Simulation summary

| Compound | Symmetry | Case | Method | Result | observed |
|---|---|---|---|---|---|
| MgAlSiN3 | No. 4 | - | DFT-r2SCAN | mass density 3.19 g/cc; energy relative to competing phases 1 meV/atom; cohesive energy of the solid 5.51 eV atom⁻¹ | - |
| KNbS2 | No. 194 | - | DFT-PBEsol | mass density 4.170 g/cc; mean nearest-neighbour distance 2.635 Å; a-axis length 3.419 Å; lattice parameter c 15.43 Å; average distance from the K site to its 6 nearest neighbors 3.055 Å | a = 3.345, c = 16.22 Å (diffraction) |
| CuReO4 | No. 82 | - | DFT-PBEsol | mass density 3.42 g/cc | CuReO4 (phase not stated): density = 5.7 g/cm³ |
| Fe5Co8Si3 | No. 221 | - | DFT-r2SCAN | mass density 7.81 g/cc; energy relative to competing phases 12 meV/atom; cohesive energy of the solid 5.05 eV atom⁻¹; density of states at the Fermi energy 0.24 per eV per atom | - |
| MgAl2Te4 | No. 82 | - | DFT-r2SCAN | mass density 4.24 g/cc; energy relative to competing phases -12 meV/atom; cohesive energy of the solid 3.28 eV atom⁻¹ | - |
| CsGaCl4 | No. 11 | - | optB86b-vdW | mass density 3.10 g/cc | - |
| CaMgIn6 | P4/mmm | - | DFT-r2SCAN | mass density 6.26 g/cc; energy relative to competing phases 27 meV/atom; cohesive energy of the solid 2.51 eV atom⁻¹; density of states at the Fermi energy 0.41 per eV per atom | - |
| Ba2CaBiO6 | No. 148 | - | DFT-PBE | mass density 6.18 g/cc; energy relative to competing phases 42 meV/atom; cohesive energy of the solid 4.73 eV atom⁻¹; density of states at the Fermi energy 0.64 per eV per atom | - |
| Sc2Rh5GaB2 | No. 127 | - | DFT-PBE | mass density 8.65 g/cc; energy relative to competing phases -95 meV/atom; cohesive energy of the solid 6.09 eV atom⁻¹; density of states at the Fermi energy 0.27 per eV per atom | - |
| Pt2NiGa | No. 123 | no spin | DFT-r2SCAN | mass density 15.73 g/cc; cohesive energy of the solid 5.16 eV atom⁻¹; density of states at the Fermi energy 1.001 per eV per atom | - |
| YNbB4 | No. 71 | - | DFT-r2SCAN | mass density 5.97 g/cc; energy relative to competing phases 67 meV/atom; cohesive energy of the solid 6.61 eV atom⁻¹; density of states at the Fermi energy 0.14 per eV per atom | - |
| SiC | No. 36 | - | DFT-PBE | mass density 3.12 g/cc; energy relative to competing phases 43 meV/atom; cohesive energy of the solid 6.37 eV atom⁻¹ | SiC (6H, P63mc): density = 3.21 g/cm³; SiC (phase not stated): cohesive energy = 283 kcal/mol (heat of vaporization) |
| MnNiGe | P4/nmm | - | r2SCAN+rVV10 | mass density 7.83 g/cc; cohesive energy of the solid 4.45 eV atom⁻¹; density of states at the Fermi energy 0.27 per eV per atom | - |
| Fe3V3O8 | No. 166 | - | DFT-r2SCAN | mass density 5.06 g/cc; energy relative to competing phases -2 meV/atom; cohesive energy of the solid 5.77 eV atom⁻¹; density of states at the Fermi energy 0.56 per eV per atom | - |
| (PHI3)(PO2I2) | No. 1 | - | r2SCAN+D4 | mass density 3.40 g/cc | - |
| Sb5Te4 | No. 12 | - | DFT-r2SCAN | mass density 6.25 g/cc; energy relative to competing phases 39 meV/atom; cohesive energy of the solid 2.48 eV atom⁻¹; density of states at the Fermi energy 0.27 per eV per atom | - |
| MnCr2I6 | No. 58 | - | r2SCAN+U+rVV10 | mass density 5.03 g/cc; energy relative to competing phases 48 meV/atom | - |
| CsMn2Be2As3 | No. 99 | - | r2SCAN+rVV10 | mass density 4.86 g/cc; energy relative to competing phases 39 meV/atom; cohesive energy of the solid 3.52 eV atom⁻¹ | - |
| CsTaN2 | No. 62 | - | DFT-PBE | mass density 6.48 g/cc; energy relative to competing phases -210 meV/atom; cohesive energy of the solid 5.77 eV atom⁻¹ | - |
| TaXeF7 | No. 1 | - | r2SCAN+D4 | mass density 4.57 g/cc; energy relative to competing phases 9 meV/atom | - |
| Ni3Pt | No. 194 | - | DFT-r2SCAN | mass density 12.90 g/cc; energy relative to competing phases 33 meV/atom; cohesive energy of the solid 4.97 eV atom⁻¹; density of states at the Fermi energy 0.91 per eV per atom | - |
| MgTe2 | No. 14 | - | DFT-r2SCAN | mass density 5.17 g/cc; energy relative to competing phases 15 meV/atom; cohesive energy of the solid 2.78 eV atom⁻¹ | - |
| CuMn5Ge2O12 | No. 1 | - | DFT-r2SCAN | mass density 5.56 g/cc; energy relative to competing phases 55 meV/atom; cohesive energy of the solid 4.93 eV atom⁻¹ | - |
| ZrTi2Os3 | No. 123 | - | DFT-r2SCAN | mass density 13.44 g/cc; energy relative to competing phases 43 meV/atom; cohesive energy of the solid 7.27 eV atom⁻¹; density of states at the Fermi energy 0.18 per eV per atom | - |
| Ti6PtGe | No. 210 | - | DFT-r2SCAN | mass density 7.23 g/cc; cohesive energy of the solid 5.30 eV atom⁻¹; density of states at the Fermi energy 0.934 per eV per atom | - |
| GdPaO4 | No. 141 | - | DFT-r2SCAN | mass density 9.52 g/cc; cohesive energy of the solid 7.59 eV atom⁻¹ | - |
| BaSrCe2O6 | No. 146 | - | DFT-r2SCAN | mass density 5.68 g/cc; energy relative to competing phases 59 meV/atom; cohesive energy of the solid 6.26 eV atom⁻¹ | - |
| LiVTcO4 | No. 8 | - | r2SCAN+U | mass density 4.98 g/cc; energy relative to competing phases -3 meV/atom | - |
| ScAl3C2O2 | No. 156 | - | r2SCAN+rVV10 | mass density 3.29 g/cc; energy relative to competing phases 118 meV/atom; cohesive energy of the solid 6.22 eV atom⁻¹ | - |
| K4CuO2I | Cmmm | - | DFT-r2SCAN | mass density 3.04 g/cc; cohesive energy of the solid 3.02 eV atom⁻¹ | - |
| NaSnAsTe | P3m1 | - | DFT-r2SCAN | mass density 4.64 g/cc; cohesive energy of the solid 2.71 eV atom⁻¹; density of states at the Fermi energy 0.301 per eV per atom | - |
| TaTiWC3 | No. 107 | - | DFT-r2SCAN | mass density 11.73 g/cc; mean nearest-neighbour distance 2.136 Å; a-axis length 3.102 Å; lattice parameter c 13.21 Å; average distance from the Ti site to its 6 nearest neighbors 2.195 Å | - |